Simulation summary

hexagonal InGaO3 by r2SCAN => temperature derivative of the valence band maximum energy at 300 K without thermal expansion 0.47 meV/K, fixed-lattice zero-point renormalisation of the valence band edge 267 meV, fixed-lattice ΔE_VBM(300 K) 339 meV
Ba3Nb2O8 in C2/m by r2SCAN => ΔH_f -3.17 eV atom⁻¹
Sr7Zr(BO3)6 in R-3, no. 148, (31-42) surface, 2 O termination above O by r2SCAN => calculated surface gap 3.07 eV
BaRhIn3 in Cmmm, no. 65 by r2SCAN => ε_2^inter(3 eV) 12, ε_2^inter(5 eV) 6.8
Ag2Cu4Pt in Imm2 by PET-OMAD-S (machine-learned potential) => atomic volume 13.5 Å^3/atom
Ti2Rh5Ge in Pbam by r2SCAN => ρλ along the worst axis 40.3 ×10⁻¹⁶ Ω m²
Zr2Co2Ge in C2/c, no. 15 by r2SCAN => atomic volume 15.8 Å^3/atom
Rb3MoO4 in P21/c, no. 14, temperature: 300 by Boltzmann equation in r2SCAN+U => mean relative phonon linewidth at 300 K (BTE, r2SCAN+U) 11.9 %
ordered W0.5Mo0.5C in Pmm2, no. 25 by r2SCAN => bulk modulus B_0 383 GPa [lab value: W0.5Mo0.5C (alloy, P-6m2): bulk modulus 399.9 GPa (in situ high-pressure XRD)]
Cs3LuH6 in P-1, no. 2, (101) surface by r2SCAN => surface semilocal IP 3.56 eV, surface semi-local DFT electron affinity (EA) 0.50 eV
In2TeSe2 in I41md, no. 109, selenium self-interstitial by r2SCAN+rVV10 with HSE06 band edges (remark: further charges may be stable) => zero-phonon line (ZPL) for hole capture at q = -2 1.92 eV, Franck–Condon shift for hole capture at charge -2 0.37 eV, average phonon energy for hole capture in charge state -2 13 meV, Huang–Rhys factor S (lower bound, hole capture, q = -2) 27.7, crossing-point barrier for nonradiative multiphonon hole capture by the center in charge state -2 1.64 eV, E_em (radiative h⁺ capture, initial charge -2) 1.55 eV
Y3ScAg4 in P4/mmm, no. 123 by r2SCAN => main component V_zz of the EFG tensor at Sc 1.02 ×10²¹ V/m², Sc quadrupolar asymmetry parameter η_Q 0.00, unsigned quadrupole coupling constant (QCC) of Sc 5.41 MHz, maximum scandium nuclear quadrupole resonance (NQR) frequency 1.16 MHz
monolayer MoTeSe stacked on monolayer WSe2 by r2SCAN+rVV10 with HSE06 band edges (remark: this method failed a lab check: barrier for holes) => VBO (WSe2 − MoTeSe) 0.500 eV
Zn2HfTiN4 in Pc by DD-RSH-CAM with spin-orbit coupling => calculated VBM–CBM gap 3.30 eV
InSbS4 in P2/m, no. 10, -0.5% uniaxial strain along [010] by optPBE-vdW => lowest ω_opt(Γ) (< 0 if imaginary) 66.91 cm-1
Ti5CuSb2 in I4/mcm, no. 140 by r2SCAN => net magnetic moment μ 0.00 Bohr magnetons per atom
Sn2Ge2SeSTe2 in Pm, no. 6 by HSE06 => calculated VBM–CBM gap 0.82 eV
Zn2(SeO4)(TeO3) in P21, no. 4 by r2SCAN (remark: signs depend on the cell's orientation) => clamped-ion electro-optic coefficient r32 0.42 pm/V, clamped-ion electro-optic coefficient r22 0.28 pm/V, clamped-ion electro-optic coefficient r43 0.44 pm/V, clamped-ion electro-optic coefficient r61 -0.09 pm/V, clamped-ion electro-optic coefficient r41 0.11 pm/V, clamped-ion electro-optic coefficient r52 0.09 pm/V
Lu7Pt16Cu7BeZn in Imm2, no. 44 by r2SCAN => bulk modulus B_0 173 GPa
C18H20N6O10 in C2, no. 5 by r2SCAN+rVV10 => conduction-band effective mass along b 2.4 m_e, electron effective mass m_e* at 6° from a 5.1 m_e
AgAl4 in R-3m, no. 166 by r2SCAN => lowest ω_opt(Γ) (< 0 if imaginary) 73.62 cm-1
BaSr3Zr4O12 in Pm, no. 6, negative charge carriers (e⁻) by HSE06+SOC => maximum S²σ/τ at 300 K for abs(S) ≥ 100 μV/K 11 ×10¹⁰ W/(m K² s)
Sr6Rh5O15 in R32, no. 155, 3d core orbital of strontium, reference: strontium, in space group 225 by r2SCAN => binding energy with respect to the top of the valence band 132.47 eV, core-electron binding energy shift (ΔCEBE) -1.73 eV, initial-state contribution to the core-level shift -3.10 eV, final-state contribution to the core-level shift 1.37 eV
NaTlBaO3 in C2/c, (11-2) surface by r2SCAN => surface energy σ 0.64 J m⁻²
SrYNi2P2 in P-3m1 by r2SCAN => mean Bader charge on strontium atoms 1.37 e, mean Bader charge on yttrium atoms 1.80 e, mean Bader charge on nickel atoms -0.35 e, mean Bader charge on phosphorus atoms -1.23 e
AlTi4N3(0001) deposited on Ba5Ta4O15(0001) by r2SCAN+rVV10 with HSE06 band edges (remark: this method failed a lab check: a barrier's change between two metals on one substrate) => electron injection barrier 0.37 eV, hole injection barrier 3.98 eV
LaZn2AlGe in P4/nmm, no. 129 by r2SCAN => Re(ε) at 633 nm 3.2, imaginary permittivity ε″ at 633 nm 23
MnRhPt3 in Cmcm, no. 63 by r2SCAN => largest spin magnetic moment in an atom-centered sphere 3.97 μ_B
TaCoB3 in Cmcm, no. 63 by r2SCAN => G 214 GPa, Young's modulus (Y) 523 GPa, Poisson's ratio (μ) 0.22, mass density 10.5 g/cm^3, modulus of hydrostatic compression 313 GPa, universal anisotropy index A^U 0.06
Zr8ON2 in C2/m, no. 12, neutral oxygen-site vacancy, O-rich by r2SCAN => defect formation energy without geometry optimisation 6.56 eV, change in total magnetic moment 0.0 μ_B
BaAu4Si2 in Cmmm by r2SCAN => single-crystal elastic constant C44 37.3 GPa, single-crystal elastic constant C55 22.1 GPa, single-crystal elastic constant C66 46.0 GPa
MgPdSn2 in Cmcm, no. 63 by r2SCAN => mean Bader charge on magnesium atoms 1.53 e, mean Bader charge on palladium atoms -1.34 e, mean Bader charge on tin atoms -0.10 e